Computed values

At the HSE06 level, Al4RhLaSi2 (No. 123) (remark: without LO-TO splitting) shows a highest zone-center phonon of 459 cm-1.
At the r²SCAN level, CuTmAs2 (No. 129) shows a volume of 18.1 Å³/atom. When it is measured, the volume is 18.15 Å³/atom (295 K, diffraction).
At the HSE06, on the structure from r2SCAN level, MoGaO4 (No. 109) shows an electronic permittivity of 5.23.
According to PBEsol, Ga3AgAs2S2 (No. 115) has a volume of 21.9 Å³/atom.
At the r2SCAN+U level, MoSnO2 (No. 13) shows a field gradient Vzz (O) of 1.29 ×10²¹ V/m², a field gradient's asymmetry (O) of 0.28, a quadrupole coupling size (O) of 0.802 MHz and a highest NQR line (O) of 0.237 MHz.
According to PBEsol, with HSE06's band energies, zinc blende indium monophosphide (No. 216) has an ambipolar mobility of 420 cm²/(V s).
According to r2SCAN + SOC, holes in CdBeSe2 (Pna21) has a highest power factor over relaxation time (300 K) of 5.7 ×10¹⁰ W/(m K² s), a highest power factor over relaxation time (600 K) of 16 ×10¹⁰ W/(m K² s) and a highest power factor over relaxation time (900 K) of 26 ×10¹⁰ W/(m K² s).
At the r²SCAN level, a chemically disordered alloy of Gd0.375Y0.625NbO4 (No. 15) shows a formation energy of -3.44 eV/atom.
According to PBEsol, AuPtLa2 (No. 38) has a formation energy of -0.94 eV/atom.
According to r²SCAN, K2Ca(SO4)2 (R-3m) has a mean Bader charge (K) of 0.88 e, a mean Bader charge (Ca) of 1.71 e, a mean Bader charge (S) of 4.08 e and a mean Bader charge (O) of -1.45 e.
At the r²SCAN level, PtNi2Si (No. 69) shows a shear modulus of 81.2 GPa, a Young's modulus of 218 GPa, a Poisson ratio of 0.34, a density of 11.9 g/cm³, a hydrostatic bulk modulus of 229 GPa and a universal anisotropy index of 0.33.
According to HSE06, neutral Si on the C site (Si(C)) in Zr4SiC2 (No. 11) (28-atom cell) has a density of states within about 0.4 eV of the Fermi level of 0.362 states/eV per atom.